InBP2 [P3m1] / SOGGA11 / volume: 18 Å³/atom
SnBePAs [I212121] / PBEsol / volume: 21 Å³/atom
TiZr6Ba7O21 [R-3] / r2SCAN / volume: 15 Å³/atom
SrLiP [P63/mmc] / r2SCAN / volume: 22 Å³/atom
Ag2BaSiTe4 [I-42m] / r2SCAN+rVV10 / volume: 31 Å³/atom
ScSH [P-6m2] / r2SCAN / volume: 13 Å³/atom
SnGe5 [P21/m] / MACE-MPA-0 (machine-learned potential) / volume: 25 Å³/atom
ilmenite-type MgSiO3, biaxial ε∥ = +1.5%, (11-20) plane / rigid-ion Morse (force field) / volume: 9 Å³/atom; vs measured: unstrained MgSiO3 (R-3): volume 8.75 Å³/atom (diffraction)
MnVBaP2 [F222] / r2SCAN (remark: not the ground state; doubtful: the cell isn't fully relaxed) / volume: 21 Å³/atom
Ca2B2O5 [P21/c] / r2SCAN / volume: 12 Å³/atom; vs measured: volume 12.04 Å³/atom (diffraction)
Heusler Fe2MnSi, uniaxial strain ε = -0.75% along [001] / MS0 / volume: 11 Å³/atom; vs measured: unstrained Fe2MnSi (Fm-3m): volume 10.92 Å³/atom (diffraction)
trigonal Bi2Cs3Br9 / r2SCAN+rVV10 / volume: 38 Å³/atom; vs measured: volume 38.79 Å³/atom (diffraction)
Ni4TaP2 [P42/mnm] / r2SCAN / volume: 12 Å³/atom
Co2AgF6 [P-1] / r2SCAN+U / volume: 13 Å³/atom
OsLi2O4 [P-1] / r2SCAN / volume: 10 Å³/atom
Rh2Ti3Zr3Hf4 [R-3m], superlattice, 2/2 stacking / PBEsol / volume: 19 Å³/atom